At the r²SCAN+rVV10 level, 3R-TaS2 shows a maximum sphere-projected spin moment of 0.32 μB.
At the r²SCAN+U level, CuCoMnO4 (space group C2221) shows a maximum sphere-projected spin moment of 2.62 μB, an average spin splitting within 1 eV below the valence band maximum of 0.017 eV and an avg. spin splitting (CBM to CBM + 1 eV) of 0.010 eV.
According to r2SCAN, Ca2CoB10 (space group Pbam) has a maximum sphere-projected spin moment of 0.87 μB and a ΔE (lowest non-altermagnetic order minus lowest altermagnetic order) of -50 meV per magnetic atom.
At the r2SCAN level, Y5SnSi2 (space group I4/mcm) shows a maximum sphere-projected spin moment of 0.17 μB.
According to r2SCAN, Zr2Mn (space group C2/m) has a maximum sphere-projected spin moment of 3.63 μB.
At the r2SCAN level, the Fe-Hf-Al compound Fe2HfAl (space group P4/mmm, tetragonal) shows a maximum sphere-projected spin moment of 2.12 μB and a ΔE (lowest non-altermagnetic order minus lowest altermagnetic order) of -70 meV per magnetic atom.
At the r2SCAN level, the Fe-Cu-Al compound FeCuAl2 (space group P4/mmm, tetragonal) shows a maximum sphere-projected spin moment of 1.30 μB.
According to r²SCAN+U, the vanadium oxide V2O3 (space group Iba2, orthorhombic) has a maximum sphere-projected spin moment of 1.54 μB, an average spin splitting within 1 eV below the valence band maximum of 0.012 eV, an avg. spin splitting (CBM to CBM + 1 eV) of 0.019 eV and a ΔE (lowest non-altermagnetic order minus lowest altermagnetic order) of 0.7 meV per magnetic atom. Measurements on V2O3 (C2/c) find an ordered moment of 1.2 μB (for V, neutron diffraction).
At the r²SCAN+U level, the rubidium potassium neptunium oxide Rb2KNp2O7 (space group P-1, triclinic) shows a maximum sphere-projected spin moment of 1.66 μB.
At the r2SCAN level, 1T-VLiS2 shows a maximum sphere-projected spin moment of 1.62 μB.
According to r2SCAN, the europium rhodium phosphide EuRh2P2 (space group I4/mmm, tetragonal) has a maximum sphere-projected spin moment of 6.65 μB.
According to r2SCAN, RuO5S (space group C2/c, monoclinic) has a maximum sphere-projected spin moment of 0.60 μB.
At the r²SCAN+rVV10 level, CeTeCl (space group Pnma) shows a maximum sphere-projected spin moment of 1.01 μB.
At the r2SCAN level, the strontium iron silicide SrFe2Si2 (space group I4/mmm, tetragonal) shows a maximum sphere-projected spin moment of 2.12 μB.
According to r²SCAN+U+rVV10, the cesium bismuth cobalt bromide CsBiCo2Br8 (space group R-3, rhombohedral) has a maximum sphere-projected spin moment of 2.57 μB.
According to r²SCAN+rVV10, the yttrium manganese chloride Y7MnCl12 (space group R-3, rhombohedral) has a maximum sphere-projected spin moment of 2.78 μB.
At the r2SCAN level, the neptunium nickel germanide NpNi2Ge2 (space group I4/mmm, tetragonal) shows a maximum sphere-projected spin moment of 3.67 μB.
According to r²SCAN+U, CoZnTe3O8 (space group C2, monoclinic) has a maximum sphere-projected spin moment of 2.58 μB and a ΔE (lowest non-altermagnetic order minus lowest altermagnetic order) of -2.6 meV per magnetic atom.
According to r2SCAN, Ta4FeSi (space group P4/mcc) has a maximum sphere-projected spin moment of 1.58 μB.
According to r2SCAN, the lanthanum cobalt nickel germanide La2CoNi3Ge4 (space group P-4m2, tetragonal) has a maximum sphere-projected spin moment of 1.50 μB.
According to r²SCAN+U+rVV10, MoCsH2Cl8 (space group P-1, triclinic) has a maximum sphere-projected spin moment of 0.77 μB.
At the r²SCAN+rVV10 level, TcKH2Br8 (space group P-1, triclinic) shows a maximum sphere-projected spin moment of 2.03 μB.
At the r²SCAN+U level, the magnesium manganese chromium oxide Mg14MnCrO16 (space group Pmmm, orthorhombic) shows a maximum sphere-projected spin moment of 4.14 μB.
According to r2SCAN, the zinc iron selenide Zn4FeSe5 (space group Cm, monoclinic) has a maximum sphere-projected spin moment of 3.32 μB.